Task: estimate the DFT (r2SCAN) result for Pt6AuZn5 (space group Immm).
Answer: resistivity–mean free path product along the worst axis 15.7 ×10⁻¹⁶ Ω m²

Q: What does r2SCAN+rVV10 give for amorphous Hf74Ti14La12 oxide (remark: a learned potential made the glass)?
A: The isochoric specific heat capacity from harmonic phonons at 500 K is 0.353 J/(g K) and the isochoric specific heat capacity from harmonic phonons at 600 K is 0.364 J/(g K).

Task: estimate the DFT (PBEsol) result for Ta3Nb4 (space group I4/mmm) (-0.75% biaxial strain in the (110) plane).
Answer: lowest Γ-point phonon frequency excluding acoustic modes (imaginary reported as negative) 38.80 cm-1

Q: What does r2SCAN+rVV10 with HSE06 band edges give for a Te-on-Se antisite in monoclinic Mg2Cd2TeSe3 (space group No. 5) (site 4c at 0.25 0.24 0.26)?
A: The trap level E_t − E_v (+1/0) is 0.11 eV and the trap depth E_c − E_t (+1/0) is 2.27 eV.

Task: estimate the r2SCAN+rVV10 result for tetragonal BaAg2Bi2 (space group No. 129).
Answer: shortest Ag–Bi bond length 2.78 Å and shortest Ba–Bi bond length 3.69 Å

Q: What does r2SCAN+rVV10 give for rhombohedral Sn2Te3 (space group No. 166)?
A: The mean free path above which phonons carry half of the heat at room temperature (Boltzmann transport, r²SCAN) is 13.8 nm and the Γ_4ph/Γ_total of heat-carrying phonons at room temperature (r2SCAN, BTE) is 8.3 %.

Q: What does hybrid DFT (HSE06) give for Bi4NbO8Br (space group Pbcn)?
A: The calculated direct band gap is 2.85 eV, the calculated band-gap energy (incl. SOC) is 2.53 eV and the calculated direct gap E_g,dir with spin-orbit coupling included is 2.64 eV.

Task: estimate the r2SCANh result for monoclinic Pd2TiO6 (space group No. 10).
Answer: magnetic moment per atom 0.00 μB per atom

Task: estimate the DFT (r2SCAN) result for Nb2B (space group I4/mcm).
Answer: density ρ 7.92 g/cc, energy relative to the most stable decomposition products 91 meV per atom, cohesive energy 6.85 eV atom⁻¹ and density of states at the Fermi level 0.54 per eV per atom

Q: What does DFT (r2SCAN) give for orthorhombic SrSbO2Cl (space group No. 63)?
A: The rms vibrational amplitude of strontium along a single axis at T = 0 K is 0.042 Å, the rms vibrational amplitude of antimony along a single axis at T = 0 K is 0.035 Å, the rms vibrational amplitude of oxygen along a single axis at T = 0 K is 0.057 Å and the rms vibrational amplitude of chlorine along a single axis at T = 0 K is 0.062 Å.

Q: What does DFT (LDA) give for rhombohedral HgZn4Te5 (space group No. 160) (at 1 GPa)?
A: The calculated direct band gap is 0.525 eV.

Task: estimate the DFT (PBEsol) result for LiScBi2O6 (space group R3).
Answer: elastic stiffness c13 41.01 GPa, elastic stiffness c33 31.32 GPa, elastic stiffness c44 47.31 GPa, Poisson's ratio from the Hill-averaged bulk and shear moduli 0.233, v_L (polycrystal) 3.835 km s⁻¹ and transverse sound velocity v_t of the polycrystalline aggregate 2.262 km s⁻¹

Q: What does DFT (PBEsol) give for tetragonal Hf8Ru3Pd (space group No. 123)?
A: The E_form is -0.47 eV atom⁻¹.

Q: What does r2SCAN+rVV10 give for glassy Sb47Ge23Te30 (remark: a learned potential made the glass; this method failed its lab check; its conductivities tend to be low)?
A: The diffuson thermal conductivity (Allen-Feldman) at room temperature is 0.159 W/m-K and the thermal diffusivity coefficient at room temperature is 0.126 mm²/s.

Task: estimate the DFT (r2SCAN) result for orthorhombic Pd3Ge (space group No. 63).
Answer: optical reflectivity R at 450 nm 50 %, optical reflectivity R at 550 nm 56 %, optical reflectivity R at 633 nm 59 % and optical reflectivity R at 650 nm 60 %

Q: What does r2SCAN+rVV10 give for rhombohedral TaSe2 (space group No. 160) (at 6 GPa)?
A: The calculated electronic band gap is 0.00 eV.
In the lab, TaSe2 (R3m) at ambient pressure shows a band gap of 0 eV (a metal, no gap).